[DFT (PBEsol)] ordered CdSe0.25Te0.75 in P4/mmm: computed energy gap = 0.00 eV
[r2SCAN meta-GGA] PtPd4Cu3 in Pmmm: formation energy = -0.09 eV/atom
[r2SCAN+rVV10 shifted to the HSE06 gap] K2RhBr5 in Cmcm: long-wavelength index of refraction = 2.09, high-frequency dielectric constant = 4.37, 589 nm refractive index = 2.48, birefringence in the long-wavelength limit = 0.303, double refraction for 589 nm light = 0.876, lowest photon energy with direct absorption coefficient α_dir ≥ 1 μm⁻¹ = 2.23 eV
[r2SCAN meta-GGA] Rh2Pd3Pt3 in Pmmm: magnetic polarization J = 0.43 T, spin polarization of the density of states at the Fermi level = -26 %
[r2SCAN+SOC] NaScS2 in R-3m, hole carriers: thermoelectric power (TEP) at 900 K with doping of 1e+18 per cubic centimetre = 704 μV K⁻¹, thermoelectric power (TEP) at 900 K with doping of 1e+19 per cubic centimetre = 506 μV K⁻¹, thermoelectric power (TEP) at 900 K with doping of 1e+20 per cubic centimetre = 311 μV K⁻¹, thermoelectric power (TEP) at 900 K with doping of 1e+21 per cubic centimetre = 137 μV K⁻¹
[r2SCAN meta-GGA] BaNiCuSb2 in I-4m2: intraband plasma frequency = 3.67 eV, Fermi-surface rms average of v_F = 5.70 ×10⁵ m/s, λ × ρ_0 = 21.5 ×10⁻¹⁶ Ω m², minimum plasma frequency = 3.02 eV, highest plasma frequency ω_p in any direction = 3.95 eV, ρ × λ (best axis) = 19.0 ×10⁻¹⁶ Ω m²
[r2SCAN meta-GGA] antiperovskite Co3ZnC: logarithmic volume derivative of the magnetic moment = 2.40, hydrostatic bulk modulus = 205 GPa
[optB88-vdW] AuGe4 in Ccce, biaxial ε_∥ = -1.2%, (010) plane: DOS near E_F (about ±0.2 eV) = 0.414 states/eV per atom
[r2SCAN meta-GGA] Gd2Ru2Ir3B4 in Fmmm: formation energy = -0.74 eV/atom
[r2SCAN meta-GGA] Ti2Fe4Al3 in P-3m1: magnetic polarization J = 0.10 T, spin polarization of the density of states at the Fermi level = 97 %
[DFT (PBEsol)] Ag2CdSnSe4 in I-42m, phosphorus-for-selenium substitution (PSe), sublattice concentration 1/20 (remark: doubtful: the moment doesn't fit the electron count, so bands are partly filled on this k-mesh): net μ_spin per cell = 0.568 Bohr magnetons, maximum site-projected spin moment = 0.111 Bohr magnetons
[r2SCAN+rVV10] LiPaUSe4 in Imma: computed direct band gap = 0.33 eV
[r2SCAN meta-GGA] ScAu5 in Cmmm: lightness (L*) = 75, CIE 1976 a* coordinate = 11, CIELAB b* = 6, C*_ab = 13
[r2SCAN meta-GGA] SrCu(TeO3)2 in C2/c, T/K = 600: phonon frequency at 50% of cumulative κ_lat (grain size 100 nm) = 51 cm⁻¹, phonon frequency at 90% of cumulative κ_lat (grain size 100 nm) = 225 cm⁻¹
[HSE06 hybrid DFT] Hg2Zn4SeTe5 in P3m1: computed widest band gap in the vicinity of the Fermi level = 0.614 eV, computed energy separation between the highest filled and lowest empty states = 0.614 eV
[HSE06 hybrid DFT] amorphous Sr40Si38Al22 oxide (remark: a learned potential made the glass): computed band gap including tail states = 5.291 eV
[r2SCAN+U] Ni2InGeO6 in P1: Ge 4s PDOS per atom integrated over occupied states = 0.6, germanium 4s band centre (filled states only, valence band top at zero) = -7.88 eV, Ge 4p PDOS per atom integrated over occupied states = 0.9, germanium 4p band centre (filled states only, valence band top at zero) = -4.99 eV, O 2p PDOS per atom integrated over occupied states = 5.0, oxygen 2p band centre (filled states only, valence band top at zero) = -3.24 eV
[r2SCAN+rVV10] C13H19N3S2 in P-1: average Bader charge of C = 0.13 e, average Bader charge of H = 0.06 e, average Bader charge of N = -0.98 e, average Bader charge of S = 0.09 e
[MS0] Pr2Sn2O5S2 in I4/mmm: net magnetization = 0.36 μ_B/atom
[PBEsol ΔSCF, scaled to measurement] Ba4Zr3O10 in I4/mmm: predicted lowest Ce³⁺ 4f → 5d excitation energy = 3.71 eV
[r2SCAN+U] Mg2Ni3O8 in C2/m: O a-axis RMS displacement at 298 K = 0.072 Å, √⟨u_b²⟩ of O at 298 K = 0.068 Å, square root of the c-axis mean-square displacement (MSD) of O at 298 K = 0.072 Å
[r2SCAN+rVV10 with HSE06 band edges] Sb2TeSe2 in R3m, F on Te's site: (1+/1-) level relative to the valence band maximum = 0.52 eV, (1+/1-) level's depth below the conduction band minimum = 0.12 eV
[r2SCAN meta-GGA] full-Heusler LiPd2Si: K_0 = 152 GPa
[r2SCAN meta-GGA] HfV3MoOs in R3m: formation energy = -0.26 eV/atom
[HSE06+SOC] Sr2Mg2P3 in C2/m, hole carriers: (PF/τ)_max (300 K) = 7.1 ×10¹⁰ W/(m K² s), (PF/τ)_max (600 K) = 15 ×10¹⁰ W/(m K² s), (PF/τ)_max (900 K) = 19 ×10¹⁰ W/(m K² s)
[DFT (PBEsol)] SnGeSi3 in R3m: formation energy = 0.10 eV/atom
[r2SCAN+SOC] PbCdOS in P63mc: energy separation of the spin-split valence bands = 15 meV, spin-orbit-induced spin splitting in the conduction band = 460 meV
[r2SCAN, with HSE06's ε∞] SrGd2O4 in Pnma: top of the phonon spectrum at Γ with the LO–TO correction applied = 612 cm⁻¹
[r2SCAN meta-GGA] NiRuSi in Pnma: real part of the dielectric function at 633 nm = 6.4, imaginary part of the relative permittivity at 633 nm = 19
[r2SCAN+rVV10] cubic CdTe(110)/tetragonal Ag2BaGeS4(001) stack: interfacial work of separation = 0.40 J/m2, minimum distance across the interface d_min = 2.65 Å, interface dipole (ID) = 0.10 eV
[r2SCAN meta-GGA] LuBiO3 in R3c (remark: without LO-TO splitting): top zone-centre optical mode = 633 cm⁻¹
[r2SCAN+rVV10] SrAg2(CO3)2 in P-3 (remark: elastically unstable): volumetric mass density = 4.61 g/cm³